DFT results

We ran DFT (r2SCAN) on hexagonal CePt<sub>2</sub>Al<sub>3</sub> (#191) and found that its largest atomic moment is 0.80 μB, its magnetisation is 0.00 T, its size of the spin polarisation at Fermi level is 0.0 % and its lead of parallel spins over the best other order is -8 meV per magnetic atom.

When orthorhombic NpMoB<sub>4</sub> (#55) is calculated with DFT (r2SCAN) (remark: the magnetic order is undecided), the largest atomic moment is 3.04 μB, the magnetisation is 0.00 T, the size of the spin polarisation at Fermi level is 0.0 % and the lead of parallel spins over the best other order is -40 meV per magnetic atom.

When monoclinic Lu<sub>2</sub>Mn<sub>3</sub>RuSi<sub>4</sub> (#12) is calculated with DFT (r2SCAN), the largest atomic moment is 3.22 μB, the magnetisation is 0.02 T, the size of the spin polarisation at Fermi level is 2 % and the lead of parallel spins over the best other order is -32 meV per magnetic atom.

When monoclinic Bi<sub>2</sub>MnGaO<sub>6</sub> (#8) is calculated with r2SCAN+U+rVV10 (remark: the magnetic order is undecided), the largest atomic moment is 3.31 μB, the magnetisation is 0.36 T and the lead of parallel spins over the best other order is 0.0 meV per magnetic atom.

We ran r2SCAN+U+rVV10 on monoclinic ZnCo<sub>2</sub>MnO<sub>4</sub> (#6) and found that its largest atomic moment is 3.97 μB, its magnetisation is 0.12 T and its lead of parallel spins over the best other order is -89 meV per magnetic atom.

We ran DFT (r2SCAN) on tetragonal EuLu<sub>2</sub>ZnAl<sub>2</sub> (#139) and found that its largest atomic moment is 6.89 μB, its magnetisation is 0.00 T, its size of the spin polarisation at Fermi level is 0.0 % and its lead of parallel spins over the best other order is -7 meV per magnetic atom.

When LiVO2 (Fd-3m) is calculated with r2SCAN+rVV10, the largest atomic moment is 1.39 μB and the magnetisation is 0.00 T.

We ran r2SCAN+U on CsCoF3 (P63/mmc) (remark: the magnetic order is undecided) and found that its largest atomic moment is 2.63 μB, its magnetisation is 0.39 T and its lead of parallel spins over the best other order is 0.0 meV per magnetic atom.

We ran DFT (r2SCAN) on orthorhombic Cr<sub>7</sub>B<sub>10</sub> (#65) and found that its largest atomic moment is 1.69 μB, its magnetisation is 0.02 T, its size of the spin polarisation at Fermi level is 5 % and its lead of parallel spins over the best other order is -9 meV per magnetic atom.

We ran DFT (r2SCAN) on CuPdO2 (Pmna) and found that its largest atomic moment is 0.58 μB, its magnetisation is 0.00 T and its lead of parallel spins over the best other order is -50.2 meV per magnetic atom.

We ran DFT (LDA) on Co2FeGe (Fm-3m) and found that its largest atomic moment is 2.58 μB, its magnetisation is 1.34 T, its size of the spin polarisation at Fermi level is 72 % and its lead of parallel spins over the best other order is 59 meV per magnetic atom. In experiments on it, the saturation moment per atom is 1.385 μB (full-Heusler).

We ran DFT (r2SCAN) on trigonal Li<sub>2</sub>MnSe<sub>2</sub>Cl (#164) (remark: the magnetic order is undecided) and found that its largest atomic moment is 3.97 μB, its magnetisation is 0.42 T, its size of the spin polarisation at Fermi level is 100 % and its lead of parallel spins over the best other order is 0.0 meV per magnetic atom.